DFT results

RbMnP$_{2}$O$_{7}$ [#14], (100) surface, top layer O, then PO and 2 O, from the bulk band edges by HSE06 → surface ionization energy 10.34 eV
orthorhombic Sb$_{2}$Se$_{3}$ [#62], (101) surface, top layer Se, then Se, from the bulk band edges by HSE06 → surface ionization energy 5.59 eV; vs measured: Sb2Se3 (orthorhombic, Pbnm setting, Pnma): surface ionisation energy 5.13 eV ((100) face, XPS valence band edge and secondary electron cut-off)
GeAsSe [#12], (100) surface, top layer Se, then As, from the bulk band edges by HSE06 → surface ionization energy 5.21 eV
MnF$_{5}$ [#62], (021) surface, top layer a half-occupied layer of F, then F, 2 F, Mn, 2 F, a half-occupied layer of F and F, from the bulk band edges by HSE06 (remark: The electron affinity lies outside the usual range, so it may be wrong) → surface ionization energy 11.38 eV
Cd$_{4}$Te$_{3}$S [#25], (100) surface, top layer Cd$_{2}$TeS, then Cd$_{2}$Te$_{2}$, from the bulk band edges by r2SCAN+rVV10 → surface ionization energy 5.44 eV
Ba$_{3}$(AsO$_{4}$)$_{2}$ [#166], (0001) surface, top layer Ba, then 3 O, from the bulk band edges by r2SCAN → surface ionization energy 4.88 eV
ReSTe [#2], 2D form, 2 layers thick by r2SCAN+D3(BJ) → surface ionization energy 5.17 eV
PbNiF6 [R-3], (10-11) surface, ending in half a plane of Ni over F, from the bulk band edges by HSE06 → surface ionization energy 10.66 eV